Simulation summary

When orthorhombic ordered Ba0.5Sr0.5CaZnN2 (space group Amm2) is calculated with r2SCAN0, the theoretical band-gap energy is 2.29 eV.

When V2Ni3Pd3 (space group Pmmm) (1 + 1 superlattice) is calculated with PBEsol+DMFT, the theoretical band-gap energy is 0.00 eV.

When monoclinic Fe2O3 (iron oxide) (space group C2/m) is calculated with HSE, the theoretical band-gap energy is 3.16 eV. Measurements on Fe2O3 (hematite, R-3c) find a band gap of 2.3 eV (298 K, n-type).

We ran HSE on trigonal Ni2GaAlSi (nickel gallium aluminum silicide) (space group P3m1) and found that its theoretical band-gap energy is 0.00 eV.

We ran SCAN on tetragonal LaYTi2O6 (lanthanum yttrium titanium oxide) (space group P4/mmm) and found that its theoretical band-gap energy is 0.00 eV.

When cubic LuSr2AsO6 (space group Fm-3m) is calculated with WC, the theoretical band-gap energy is 3.62 eV.

We ran r2SCAN+rVV10 on trigonal Zr2PI2 (space group P-3m1) and found that its theoretical band-gap energy is 0.00 eV.

When trigonal KSeO3F (space group P-3m1) is calculated with HSE, the theoretical band-gap energy is 5.68 eV.

When rock-salt SrO (space group Fm-3m) is calculated with r2SCAN0, the theoretical band-gap energy is 5.85 eV. Experiment gives SrO (Fm-3m) a band gap of 6.0 eV.

We ran HSE on jalpaite (CuAg3S2) (on the r2SCAN structure) and found that its theoretical band-gap energy is 1.03 eV. In experiments on it, the band gap is 1.05 eV (jalpaite, 298 K, direct).

We ran HSE on orthorhombic SrIrO3 (strontium iridium oxide) (space group Cmcm) and found that its theoretical band-gap energy is 0.76 eV. Experimentally, SrIrO3 (Pnma) has a band gap of 0 eV (a metal, no gap).

When cubic Nd2Tc2O7 (neodymium technetium oxide) (space group Fd-3m) is calculated with HSE (remark: 4f levels left out), the theoretical band-gap energy is 2.83 eV.

When triclinic C26H16 (space group P-1) is calculated with r²SCAN (remark: doubtful: the gap is so narrow that the bands may be crossed or inverted), the theoretical band-gap energy is 0.14 eV. In the lab, C26H16 (P-1) shows an optical gap of 1.4 eV (lowest singlet exciton).

When tetragonal ordered Ni3Ge0.5Si0.5 (space group P4/mmm) is calculated with HSE, the theoretical band-gap energy is 0.00 eV.

When orthorhombic LuOBr (space group Pmmn) (on the lattice of ScOBr) is calculated with HLE17, the theoretical band-gap energy is 5.81 eV.